Computed values

When La3Au3BiSbPH3 in R3 is calculated with HSEsol, the reciprocal of the direction-averaged inverse hole effective mass is 0.181 m_0, the G_Hill is 45.66 GPa, the E_VRH is 115.7 GPa, the single-crystal elastic constant C11 is 167.3 GPa, the single-crystal elastic constant C12 is 61.26 GPa and the single-crystal elastic constant C13 is 49.43 GPa.
When ilmenite-type TlSbO3 in R-3 (300 K) is calculated with r2SCAN+rVV10, the lattice thermal conductivity along the a axis is 4.8 W/m-K, the lattice thermal conductivity along [010] is 4.8 W/m-K and the κph ∥ c is 0.76 W/m-K.
When Sr3AsP in P21/c is calculated with r2SCAN+rVV10, the hydrostatic pressure coefficient of the energy gap is 37.8 meV/GPa, the computed derivative of the band gap with respect to ln V is -1.38 eV, the computed slope of the minimum direct gap vs. ln(V/V0) is -1.38 eV and the hydrostatic bulk modulus is 36.6 GPa.
We ran r2SCAN on rock-salt thorium monoselenide and found that its B0 is 107 GPa. Experimentally, it has a bulk modulus of 125 GPa (high-pressure X-ray diffraction).
We ran PBEsol+DMFT on K2AgCoH6 in P-3m1 and found that its max. long-lived d moment (PM state) is 0.000 μB and its max. instantaneous d moment is 1.174 μB.
When MgAu2Al in Fm-3m is calculated with r2SCAN, the real part of the relative permittivity at 633 nm is -25 and the absorptive part ε2 of the complex permittivity for 633 nm light is 31.
We ran r2SCAN+rVV10 on the (10-11) surface of SnGe8 in P-3 and found that its work function φ is 4.39 eV.
When Ca2MgNSb in P4/mmm is calculated with PET-OMat-S (machine-learned potential), the lowest zone-center optical phonon frequency (negative if imaginary) is 65.64 1/cm.